Calculated properties

compound & space group & case & method & remark & result & lab value \\
\hline
ThTc2 & P63/mmc & - & r2SCAN & - & median phonon energy weighted by contribution to the resistivity at 77 K 8.5 meV & - \\
BaGeOF$_{4}$ & Pbcm & fluorine-on-oxygen antisite & r²SCAN with HSE06 band edges & - & emission linewidth at 300 K for hole capture by the -1 charge state 0.87 eV & - \\
rock-salt InAs & - & pressure: 4 GPa & LDA & - & V/N 20.9 Å3/atom & InAs (F-43m) at ambient pressure: volume = 27.79 Å³/atom (diffraction) \\
ErH₂(BH₄) & #147 & - & r²SCAN+rVV10 & 4f moments left out & magnetic moment per atom 0.00 Bohr magnetons per atom & - \\
As2Te2Se & R-3m & - & r²SCAN+rVV10 & - & bulk elastic modulus 36 GPa & - \\
SrAu$_{2}$GaSn & P4/nmm & - & r2SCAN & - & interband imaginary permittivity ε″ at 3 eV 9.3; interband imaginary permittivity ε″ at 5 eV 5.8 & - \\
K$_{2}$Pd$_{3}$Se$_{4}$ & Fddd & temperature: 300 K & r²SCAN+rVV10 & - & ω at 50% κ$_{ph}$ accumulation 39 1/cm; ω at 90% κ$_{ph}$ accumulation 97 1/cm & - \\
ZnBeGe$_{2}$N$_{4}$ & I-4 & aluminum incorporated on the germanium sublattice, Wyckoff position 2d (0, 0.5, 0.75), chemical potentials set by the host's decomposition products & r²SCAN with HSE06 band edges & further charges may be stable & defect formation energy at the valence band maximum (q = 0) 2.11 eV; defect formation energy at the valence band maximum (q = -1) 2.54 eV & - \\
Hg$_{2}$Mn$_{3}$O$_{8}$ & C2/m & - & r²SCAN+U shifted to the HSE06 gap & - & optical absorption edge at 1 μm⁻¹ (direct transitions only) 2.86 eV; calculated blueshift of the absorption onset from the bandgap 0.17 eV; optical absorption edge at 10 μm⁻¹ (direct transitions only) 3.39 eV; direct contribution to the absorption coefficient at 589 nm 0.00 per μm; ideal solar cell efficiency for a 0.5 μm thick absorber with direct absorption only 5.9 % & - \\
Rb$_{2}$PaMoO$_{6}$ & I4/mmm & - & HSE06 & - & largest absolute integrated magnetization in any Mo atomic sphere 0.49 Bohr magnetons & - \\
KRbLaYTe4 & P2/m & - & HSE06 & - & softest optical mode frequency at q = 0 (negative if unstable) 47.19 1/cm & - \\
ZnGa$_{2}$Se$_{4}$ & P-42m & - & r2SCAN & - & single-crystal elastic constant C11 75.6 GPa; single-crystal elastic constant C12 44.4 GPa; single-crystal elastic constant C13 33.8 GPa; single-crystal elastic constant C33 71.5 GPa; single-crystal elastic constant C44 37.7 GPa; single-crystal elastic constant C66 48.0 GPa & - \\
beta-SrNH & - & barium incorporated on the strontium sublattice & r²SCAN with HSE06 band edges & - & trap level E$_{t}$ − E$_{v}$ (+/0) 0.23 eV; trap depth E$_{c}$ − E$_{t}$ (+/0) 2.95 eV & - \\
W$_{3}$Se$_{4}$S$_{2}$ & P-6m2 & rhenium incorporated on the tungsten sublattice, 2h site at (1/3, 2/3, 0.32), under growth conditions most favorable to the defect & r²SCAN+rVV10 with HSE06 band edges & The perfect crystal gains by a distortion that a defect or a carrier set off in another calculation, so it is probably unstable at 0 K, and these numbers are for the undistorted form & midgap formation energy 0.34 eV & - \\
HfZrC & Imma & - & PBEsol & - & calculated energy band gap 0.00 eV & - \\
CsKTl2Cl4 & P2/m & - & r²SCAN+rVV10 & - & m$_{e}$* (10° from [001]) 0.48 mₑ; electron m* (∥ b) 0.49 mₑ; conduction-band effective mass 10° off the bc-plane normal 0.66 mₑ & - \\
Sr$_{3}$CuIrO$_{6}$ & C2/c & (1 1 0) facet, O-terminated, with Sr beneath, from the bulk band edges & HSE06 & - & surface IP 4.09 eV & - \\
SrMo(PO$_{4}$)$_{2}$ & P-1 & - & HSE06 & - & largest absolute integrated magnetization in any Mo atomic sphere 1.06 Bohr magnetons & - \\
HgGa$_{2}$Se$_{2}$ & R-3m & (0001) facet, Se-terminated, with Ga beneath, from the bulk band edges & HSE06 & - & E$_{vac}$ − E$_{CBM}$ 3.79 eV & - \\
BaCuSnF$_{6}$ & C2 & - & r2SCAN & - & formation enthalpy -2.73 eV per atom & - \\
Mg$_{3}$Ni$_{7}$B$_{2}$ & R-3m & - & r2SCAN & - & Ni 3d partial density of states at the Fermi level per eV per Ni atom 0.53; B 2p partial density of states at the Fermi level per eV per B atom 0.22 & - \\
La$_{4}$BiSe$_{2}$S & Imma & - & r²SCAN+rVV10 & - & DOS-weighted average of E − E$_{F}$ over occupied Bi 6p states -2.38 eV; 4p orbital population per Se atom (occupied states) 4.5; DOS-weighted average of E − E$_{F}$ over occupied Se 4p states -4.35 eV; 3p orbital population per S atom (occupied states) 4.6; DOS-weighted average of E − E$_{F}$ over occupied S 3p states -4.52 eV & - \\
Sb$_{2}$AsSe$_{2}$ & C2/m & - & r²SCAN+D4 & - & volumetric mass density 5.90 g/cc; energy above the lowest-energy combination of other phases -3 meV per atom & - \\
Y$_{6}$Cu$_{5}$Au & Cmmm & - & r2SCAN & - & Y 4d partial density of states at the Fermi level per eV per Y atom 0.70; Cu 3d partial density of states at the Fermi level per eV per Cu atom 0.092; Au 5d partial density of states at the Fermi level per eV per Au atom 0.069 & - \\
Rh$_{2}$FeIn & Fm-3m & (3 3 1) facet & r2SCAN & - & surface energy per unit area 1.78 J/m2 & - \\
Hf2SSe3 & P3m1 & -1% biaxial strain in the (0001) plane & GW (G0W0 from PBE) & - & calculated energy band gap 0.98 eV & unstrained Hf2SSe3 (alloy, P-3m1): band gap = 1.35 eV (300 K, optical absorption edge) \\
Zr$_{4}$PtAl & I422 & - & r2SCAN & - & ω$_{p}$ 2.49 eV; root-mean-square Fermi velocity 2.28 ×10⁵ m/s; figure of merit ρ$_{0λ}$ 20.6 ×10⁻¹⁶ Ω m²; minimum unscreened plasma frequency 1.82 eV; maximum plasma frequency 3.47 eV; resistivity scaling figure of merit ρλ for the best axis 12.1 ×10⁻¹⁶ Ω m² & - \\
WIr$_{3}$–3C-SiC(110) interface & - & - & r²SCAN with HSE06 band edges & this method failed its lab check & electron injection barrier 0.85 eV; hole injection barrier 1.37 eV & - \\
Yb$_{2}$Te$_{4}$O$_{11}$ & C2/c & - & r2SCAN & - & magnetic moment per atom 0.12 Bohr magnetons per atom & - \\
CaSeO$_{4}$ & I4$_{1}$/a & chlorine incorporated on the oxygen sublattice & r²SCAN with HSE06 band edges & - & emission linewidth at 300 K for hole capture by the 0 charge state 0.76 eV & - \\
CaTi$_{2}$S$_{4}$ & P-1 & - & HSE06 & - & largest absolute integrated magnetization in any Ti atomic sphere 0.79 Bohr magnetons & - \\
ZrNb$_{5}$N$_{6}$ & P-6m2 & neutral vacant niobium site (site 3 of 3), 48-atom host supercell, chemical potentials taken from the elemental phases & PET-OMAD-S (machine-learned potential) & - & E$_{form}$ 1.94 eV & - \\